Tables give the electron affinity of V as 0.53 eV.

The element Sc has an electron affinity of 0.18 eV.

The measured electron affinity of B is 0.28 eV.

The electron affinity of Xe is not positive, as its atom forms no stable anion.

What is the electron affinity of C? It is 1.26 eV.

Tables give the electron affinity of Pr as 0.11 eV.